TaRu₇ in P6̄m2, no. 187 was studied in DFT (r2SCAN), where its ρλ along the worst axis equals 8.38 ×10⁻¹⁶ Ω m².
Within LDA+U+SOC, Ag₂CrO₂ in P3̄m1, no. 164 (++− spin pattern) is found to have a magnetic moment per atom of 0.17 μ_B/atom.
Al on Hf's site in Hf3ZrO8 in P1 (site 1a at 0 0 0) was studied in r2SCAN with HSE06 band edges (remark: further charges may be stable), where its full width at half maximum of the emission band at 300 K for electron capture at charge 0 equals 0.72 eV.
CaIn2SiO6 in Cc (at 4 GPa) was studied in DFT (PBEsol), where its calculated electronic band gap equals 2.30 eV.
Ti₄PdCu in P4/mmm, no. 123 was studied in DFT (r2SCAN), where its volume per atom equals 15.6 Å³/atom.
Within DFT (r2SCAN), Ba₃Zn₁₀In in Immm, no. 71 is found to have a CIE L* of 86, an a* coordinate in CIELAB color space of -2, a colour coordinate b* of 3 and a C* (CIELAB color) of 4.
BaAu2Al3 in P6/mmm was studied in DFT (PBEsol), where its density of states N(E) averaged over approximately E_F ± 0.2 eV equals 0.383 states/eV per atom, its isotropic shear modulus μ (Hill approximation) equals 41.44 GPa, its isotropic Young's modulus in the Voigt–Reuss–Hill (VRH) scheme equals 106.7 GPa, its C11 equals 123.0 GPa, its C12 equals 47.64 GPa and its C13 equals 64.50 GPa.
Within r2SCAN+rVV10 shifted to the HSE06 gap, C₁₆H₁₀FNOS in P1̄, no. 2 is found to have a long-wavelength limit of the optical refractive index n_∞ of 1.87, a clamped-ion dielectric permittivity ε(∞) of 3.51, a RI at 589 nm of 1.97, a double refraction at long wavelengths of 0.562, a birefringence at a wavelength of 589 nm of 0.709 and a ν_d of 10.
NaClF₄ in I4̄m2, no. 119 was studied in r2SCAN shifted to the HSE06 gap, where its long-wavelength limit of the optical refractive index n_∞ equals 1.62, its clamped-ion dielectric permittivity ε(∞) equals 2.63, its RI at 589 nm equals 1.65, its double refraction at long wavelengths equals 0.451, its birefringence at a wavelength of 589 nm equals 0.487 and its ν_d equals 30.
Within DFT (r2SCAN), TaW₁₄Mo in Cmmm, no. 65 is found to have a CIE L* of 79, an a* coordinate in CIELAB color space of 0.00, a colour coordinate b* of 3 and a C* (CIELAB color) of 3.
Within DFT (r2SCAN), Pd₈BBi₂ in C2/m, no. 12 is found to have a V_zz at the B nucleus of 0.28 ×10²¹ V/m², a η_Q(B) of 0.09, a B NQCC (absolute value) of 0.273 MHz, a B NQR frequency ν_NQR (highest line) of 0.137 MHz, a V_zz at the Bi nucleus of 15.6 ×10²¹ V/m² and a η_Q(Bi) of 0.56.
a film of cubic scandium monosulfide (100) on orthorhombic dicesium trisulfide (010) was studied in r2SCAN+rVV10 with HSE06 band edges (remark: this method failed a lab check: a barrier's change between two metals on one substrate), where its n-type Schottky barrier height equals 0.69 eV and its p-type Schottky barrier height equals 1.73 eV.
Ru in P6₃/mmc, no. 194 was studied in DFT (r2SCAN), where its α_V/3 at 1000 K equals 8.9 ×10⁻⁶ K⁻¹ and its α_V/3 at 1300 K equals 9.1 ×10⁻⁶ K⁻¹.
Within DFT (r2SCAN), the (110) surface of Sr2CaWO6 in I4/m (remark: from the mean of two faces 0.9 eV apart; about 1.1 eV more on a face of like energy; the crystal distorts in a learned potential) is found to have a surface semilocal ionization energy of 5.59 eV and a surface electron affinity at the semilocal level of 2.09 eV.
Within DFT (r2SCAN), KAlP₄O₁₂ in C2/m, no. 12 is found to have a density-of-states mass of conduction electrons of 0.56 mₑ, a conduction band effective density of states N_c at 300 K of 1e+19 cm⁻³, an energy difference between the first and second conduction bands of 1.41 eV, a hole effective mass of 11 mₑ, a DOS effective mass m*_DOS (holes) of 7.5 mₑ and an effective density of states in the valence band at 300 K of 5.2e+20 cm⁻³.
Within hybrid DFT (HSE06), arsenic on the germanium site in pseudowollastonite-type BaGeO₃ (8f site at (0.12, 0.46, 0.25)) is found to have a transition level ε(+/-) measured from the VBM of 3.79 eV and a transition level ε(+/-) measured down from the CBM of 1.63 eV.
Within DFT (r2SCAN), YMg8Zn4 in I4/mmm is found to have a ρλ along the worst axis of 21.7 ×10⁻¹⁶ Ω m².
Ru₅Rh in Cm, no. 8 was studied in DFT (r2SCAN), where its ruthenium 4d density of states at the Fermi energy per eV per ruthenium atom equals 0.78 and its rhodium 4d density of states at the Fermi energy per eV per rhodium atom equals 0.75.
In4SeS3 in Pmn21 was studied in HSE06 + spin-orbit coupling, where its σ_aa/τ at zero doping and T = 900 K equals 0.0015 ×10¹⁸ per Ω m s, its undoped conductivity σ along lattice vector b divided by scattering time τ at 900 K equals 0.0011 ×10¹⁸ per Ω m s and its σ_c/τ (undoped, 900 K) equals 0.00045 ×10¹⁸ per Ω m s.
Measurements on CaCoP2O7 (P-1) find a volume of 11.65 Å³/atom (diffraction). CaCoP₂O₇ in P2₁/c, no. 14 was studied in r2SCAN+U, where its volume per atom equals 12.0 Å³/atom.
Within DFT (r2SCAN), Mg₅Pt in P6̄2m, no. 189 is found to have a number of interstitial electrons per formula unit of 2.11.
InAuS in R-3m was studied in hybrid DFT (HSE06), where its calculated electronic band gap equals 0.00 eV.
Within DFT (r2SCAN), TiPd₈Al₂ in Immm, no. 71 is found to have a titanium 3d occupation number per atom of 2.6, a normalized first moment of the occupied Ti 3d projected density of states about E_F of -2.56 eV, a palladium 4d occupation number per atom of 9.3, a normalized first moment of the occupied Pd 4d projected density of states about E_F of -3.10 eV, an aluminum 3p occupation number per atom of 2.1 and a normalized first moment of the occupied Al 3p projected density of states about E_F of -3.66 eV.
Within PBEsol+U, Zr₃MnO in Pm3̄m, no. 221 (remark: doubtful) is found to have a lowest zone-center optical phonon frequency (negative if imaginary) of 153.7 1/cm.
BaMgNiGa₂ in P4/mmm, no. 123 was studied in DFT (r2SCAN), where its barium 5p occupation number per atom equals 5.9, its normalized first moment of the occupied Ba 5p projected density of states about E_F equals -13.74 eV, its nickel 3d occupation number per atom equals 8.9, its normalized first moment of the occupied Ni 3d projected density of states about E_F equals -2.55 eV, its gallium 4s occupation number per atom equals 1.5 and its normalized first moment of the occupied Ga 4s projected density of states about E_F equals -6.25 eV.
Within r2SCAN shifted to the HSE06 gap + spin-orbit coupling, Sr₄BiI₅ in C2/m, no. 12 is found to have a refractive index at 589 nm for light polarized along b of 2.29, a refractive index at 589 nm at 37° to the c axis of 2.29 and a RI at 589 nm (vibration direction 21° from a) of 2.33.
Within r2SCAN+rVV10, cubic TiW(110) [bcc (110)]/tetragonal lanthanum oxytelluride (103) is found to have a shortest interatomic distance across the interface of 1.96 angstrom and an interfacial dipole shift of 2.17 eV.
Holes in CrO₂F₂ in P2₁/c, no. 14 was studied in r2SCAN + spin-orbit coupling (remark: The holes are so heavy that they may hop rather than move in bands, which the calculation assumes), where its thermopower at 600 K for a doping level of 1e+18 cm⁻³ equals 863 μV K⁻¹, its thermopower at 600 K for a doping level of 1e+19 cm⁻³ equals 665 μV K⁻¹, its thermopower at 600 K for a doping level of 1e+20 cm⁻³ equals 466 μV K⁻¹ and its thermopower at 600 K for a doping level of 1e+21 cm⁻³ equals 266 μV K⁻¹.
Within r2SCAN+rVV10 shifted to the HSE06 gap, SiTeI in C2/m, no. 12 is found to have a calculated absorption threshold measured from the band-gap energy of 0.15 eV, a direct absorption edge (α = 10 μm⁻¹) of 2.93 eV, an α at 589 nm (direct transitions only) of 1.5 per μm and an ideal solar cell efficiency for a 0.5 μm thick absorber with direct absorption only of 21.9 %.
Within DFT (r2SCAN), Tl2AgZnF6 in I4/mmm is found to have a magnetic moment per atom of 0.00 μ_B/atom.
Within r2SCAN with HSE06 band edges, samarium on the silver site in AgCuS in Pnma, no. 62 (remark: further charges may be stable; 4f levels left out) is found to have a transition level ε(2+/+) measured from the VBM of 0.71 eV, a transition level ε(2+/+) measured down from the CBM of 0.51 eV, a transition level ε(+/0) measured from the VBM of 0.96 eV and a donor ionization energy (+/0) of 0.26 eV.
ScRuN in P4/mmm was studied in DFT (r2SCAN), where its E_f equals -1.22 eV/atom.